{"formula": "ErB4Rh4 (P42/nmc, 18 atoms per cell, diffraction)", "source": "measured", "unit cell volume [Å³]": 206.7}
{"formula": "La3Ge3Cl2 (C2/m, Z = 4, diffraction)", "source": "measured", "unit cell volume [Å³]": 824.2}
{"formula": "TiP2S6 (Fdd2, 72 atoms per cell, diffraction)", "source": "measured", "unit cell volume [Å³]": 1737}
{"formula": "H2C5N4 (Pca21, Z = 4, 295 K, diffraction)", "source": "measured", "unit cell volume [Å³]": 549.4}
{"formula": "BaCu3O4 (Cmmm, 16 atoms per cell, diffraction)", "source": "measured", "unit cell volume [Å³]": 236.7}
{"formula": "CaRhO3 (Cmcm, 20 atoms per cell, powder X-ray diffraction)", "source": "measured", "unit cell volume [Å³]": 222}
{"formula": "Cu2Te2Br2O5 (P-4, 22 atoms per cell, diffraction)", "source": "measured", "unit cell volume [Å³]": 391.6}
{"formula": "Al5C3N (E9_4 type, P63mc, Z = 2)", "source": "measured", "unit cell volume [Å³]": 202.9}
{"formula": "H5C5NO3 (Pnma, Z = 4, 293 K, diffraction)", "source": "measured", "unit cell volume [Å³]": 576}
{"formula": "Li0.5Fe2.5O4 (P4332, Z = 8, ordered structure, x-ray)", "source": "measured", "unit cell volume [Å³]": 579.7}
{"formula": "SrCsFe4As4 (1144, P4/mmm, 10 atoms per cell)", "source": "measured", "unit cell volume [Å³]": 209.9}
{"formula": "LiCrO2 (alpha-NaFeO2 type layered, R-3m, hexagonal axes, Z = 3, hexagonal setting, powder X-ray diffraction)", "source": "measured", "unit cell volume [Å³]": 104.4}
{"formula": "NdRh3B2 (CeCo3B2 type, P6/mmm, 6 atoms per cell)", "source": "measured", "unit cell volume [Å³]": 80.44}
{"formula": "Th (β, cI2, Im-3m, 2 atoms per cell, above 1400 °C)", "source": "measured", "unit cell volume [Å³]": 69.43}
{"formula": "CaSb2H2F14 (P21/c, Z = 4, diffraction)", "source": "measured", "unit cell volume [Å³]": 1077}
{"formula": "ZnTe (F-43m, Z = 4, diffraction)", "source": "measured", "unit cell volume [Å³]": 223.6}
{"formula": "PrPd3S4 (NaPt3O4 type, Pm-3n, 16 atoms per cell, powder diffraction)", "source": "measured", "unit cell volume [Å³]": 300.6}
{"formula": "AlCo (CsCl type, Pm-3m, 2 atoms per cell)", "source": "measured", "unit cell volume [Å³]": 23.39}
{"formula": "CaMnF6 (LiSbF6 type, R-3, hexagonal axes, 24 atoms per cell)", "source": "measured", "unit cell volume [Å³]": 332.2}
{"formula": "Na5NiO4 (Pbca, 80 atoms per cell, diffraction)", "source": "measured", "unit cell volume [Å³]": 1092}
{"formula": "Li6Zr2O7 (C2/c, Z = 4, diffraction)", "source": "measured", "unit cell volume [Å³]": 627.9}
{"formula": "Li4Ce3Ge4 (Immm, 22 atoms per cell, 200 K, diffraction)", "source": "measured", "unit cell volume [Å³]": 454.5}
{"formula": "Mg2TiO4 (spinel, Fd-3m, Z = 8, quenched from 1500 C)", "source": "measured", "unit cell volume [Å³]": 602.3}
{"formula": "CaCuSiH2O5 (P21/c, 40 atoms per cell, diffraction)", "source": "measured", "unit cell volume [Å³]": 422.6}
{"formula": "ScH2 (cubic, Fm-3m, Z = 4)", "source": "measured", "unit cell volume [Å³]": 109.6}
{"formula": "TbGa (Cmcm, Z = 4)", "source": "measured", "unit cell volume [Å³]": 193}
{"formula": "CeSbTe (Pnma, 12 atoms per cell, diffraction)", "source": "measured", "unit cell volume [Å³]": 361.8}
{"formula": "Na2Mn3H4S3O16 (Cmc21, 112 atoms per cell, 129 K, diffraction)", "source": "measured", "unit cell volume [Å³]": 1405}
{"formula": "MnS (β, zinc blende, F-43m, Z = 4, 298 K)", "source": "measured", "unit cell volume [Å³]": 175.7}
{"formula": "NbSb2 (C2/m, Z = 4, 130 K, diffraction)", "source": "measured", "unit cell volume [Å³]": 267}
{"formula": "TiPt3 (L1_2, Pm-3m, Z = 1)", "source": "measured", "unit cell volume [Å³]": 58.86}
{"formula": "YbZn2Sb2 (P-3m1, Z = 1)", "source": "measured", "unit cell volume [Å³]": 127.1}